- magnesium gallium sulfide (MgGa2S4) [P-42m, no. 111]: r²SCAN compression modulus 51 GPa
- LaSn2S4 [Cmcm, no. 63]: r2SCAN+rVV10 shortest Sn–S distance 2.70 Å, shortest La–S distance 2.85 Å
- β-mercuric peroxide: r2SCAN with spin–orbit coupling valence-band spin splitting 0.00 meV, valence-band spin-splitting constant 0.00 eV Å, spin-splitting energy ΔE (CB) 0.00 meV, k-linear conduction-band spin-splitting coefficient 0.00 eV Å
- β-gallium sesquioxide, Ge replacing Ga complexed with C replacing O: PBE0 (remark: the host may rearrange around C_O–Ge_Ga(+7); C_O–Ge_Ga(+7) may not be converged; C_O–Ge_Ga(+5) may not be converged; the host may rearrange around C_O–Ge_Ga(+5)) (+7/+5) thermodynamic transition level above the valence band edge 1.27 eV
- B1 lutetium monoselenide, (111) facet, terminated by a half layer of Se over Lu: r²SCAN change in distance of the outermost Se atoms from the slab midplane on relaxation -0.02 Å
- TiSnO3 [P21/m], Ti on Sn's site: r2SCAN+rVV10 with HSE06 band edges (0/-2) thermodynamic transition level above the valence band edge 2.50 eV, (0/-2) thermodynamic transition level below the conduction band edge 0.58 eV, (-2/-3) thermodynamic transition level above the valence band edge 2.58 eV, (-2/-3) thermodynamic transition level below the conduction band edge 0.50 eV
- Sm2Co(SO4)2(TeO3)2 [P-1, no. 2]: r2SCAN+U NV (300 K) 4.8e+20 cm^-3, splitting between the top valence band and the next same-spin band 0.06 eV, energy spacing ΔE between the α- and β-spin valence-band tops 0.07 eV
- Sr2Zn3Sn5 [Ibam, no. 72]: r²SCAN theoretical VBM–CBM gap 0.00 eV
- K(HF)(H2PO4) [P21/c, no. 14]: r²SCAN volume per atom 11.8 A^3/atom [measured: volume 11.53 Å³/atom (292 K, diffraction)]
- AuGaS2 [R-3m, no. 166]: r²SCAN ΔE_hull 55 meV atom⁻¹, cohesion energy 3.54 eV atom⁻¹, density 6.81 g cm⁻³, DFT+SOC formation energy -0.485 eV atom⁻¹
- NaBi3O2(PO4)2 [P1, no. 1]: r2SCAN shifted to the HSE06 gap with spin–orbit coupling long-wavelength refractive index 2.00, ε∞ 4.00, refractive index at 589 nm 2.06, long-wavelength refractive-index anisotropy 0.060, birefringence Δn at 589 nm 0.068, Abbe no. 24
- Ca2LaN2 [R-3m, no. 166], neutral vacancy on the La sublattice, 35-atom simulation cell: r2SCAN+D3(BJ) (remark: doubtful: the average over energy may be far from the value at the Fermi level itself, and can even change the other way) N(E) within ~0.4 eV of EF 0.207 states/eV per atom
- Zr4InC3 [P63/mmc, no. 194]: r²SCAN mean interband contribution to Im ε between 800 and 2500 nm 24.2, average 700–1350 nm optical absorption per particle volume for a small spherical nanoparticle in water 5.4 μm² per μm³, average 400–700 nm optical absorption per particle volume for a small spherical nanoparticle in water 14.8 μm² per μm³
- BaTl2 [P63/mmc, no. 194], n-type carriers: r2SCAN with spin–orbit coupling (remark: The undoped crystal's own electrons and holes change the coefficient by 10 μV/K or more up to 10²⁰ per cm³ at 300 K, up to 10²¹ at 600 K and up to 10²¹ at 900 K, and the second set's often at heavier doping and lower temperature too. Those values hang on the overlap, and on giving electrons and holes the same relaxation time. r2SCAN can close a real gap. HSE06 gives these bands no gap) Seebeck coefficient at 600 K and a carrier concentration of 1e+18 cm⁻³ -27 μV/K, Seebeck coefficient at 600 K and a carrier concentration of 1e+19 cm⁻³ -29 μV/K, Seebeck coefficient at 600 K and a carrier concentration of 1e+20 cm⁻³ -44 μV/K, Seebeck coefficient at 600 K and a carrier concentration of 1e+21 cm⁻³ -75 μV/K
- cubic LaS(100)/monoclinic Y2SiO5(10-1): r2SCAN+rVV10 shortest nearest-neighbor distance across the interface 2.45 Å, interface dipole Δ -0.79 eV
- calciborite (calcium metaborate), ion: Mn2+: a hybrid's calculation of manganese's light (HSE06 ΔSCF on r2SCAN+U's structure, scaled to measurement) Eem(Mn²⁺) 2.35 eV